DFT results

| crystal | symmetry | experiment | method | average volume per atom [A^3/atom] |
|---|---|---|---|---|
| Sr₂ZnAs₂ | Ibam | - | r²SCAN+rVV10 | 26.6 |
| C₆H₅BrN₂O | P2₁/c | volume = 11.86 Å³/atom (293 K, diffraction) | r²SCAN+rVV10 | 11.1 |
| LiLaF₄ | I4₁/a | - | DFT-r2SCAN | 13.7 |
| AlGa3S4I4 | Cm | - | DFT (LDA) | 27.4 |